First-principles data

a hybrid's calculation of manganese's light (HSE06 ΔSCF on r2SCAN+U's structure, scaled to measurement) predicts that TiCd₂O₄ in Fd3̄m, No. 227 has an emission energy E_em of Mn²⁺ of 1.775 eV.
a hybrid's calculation of manganese's light (HSE06 ΔSCF on r2SCAN+U's structure, scaled to measurement) predicts that ZnGeTeO₆ in P312, No. 149 has an emission energy E_em of Mn²⁺ of 2.05 eV.
a hybrid's calculation of manganese's light (HSE06 ΔSCF on r2SCAN+U's structure, scaled to measurement) gives CaHfB₂O₆ in R3̄, No. 148 an emission energy E_em of Mn²⁺ of 2.348 eV.
a hybrid's calculation of manganese's light (HSE06 ΔSCF on r2SCAN+U's structure, scaled to measurement) predicts that Mg₂Li₂Si₄O₁₁ in P1̄, No. 2 has an emission energy E_em of Mn²⁺ of 1.796 eV.
a hybrid's calculation of manganese's light (HSE06 ΔSCF on r2SCAN+U's structure, scaled to measurement) gives CaY2S4 in Pnma an emission energy E_em of Mn²⁺ of 2.163 eV.
a hybrid's calculation of manganese's light (HSE06 ΔSCF on r2SCAN+U's structure, scaled to measurement) gives langasite-type CTGS an emission energy E_em of Mn²⁺ of 2.137 eV.
a hybrid's calculation of manganese's light (HSE06 ΔSCF on r2SCAN+U's structure, scaled to measurement) predicts that AlInZnO₄ in Cmcm, No. 63 has an emission energy E_em of Mn²⁺ of 2.201 eV.
a hybrid's calculation of manganese's light (HSE06 ΔSCF on r2SCAN+U's structure, scaled to measurement) predicts that Ta₂Ca₃O₈ in I4₁/a, No. 88 has an emission energy E_em of Mn²⁺ of 2.333 eV.
a hybrid's calculation of manganese's light (HSE06 ΔSCF on r2SCAN+U's structure, scaled to measurement) predicts that dicalcium silicate in R3̄, No. 148 has an emission energy E_em of Mn²⁺ of 1.95 eV.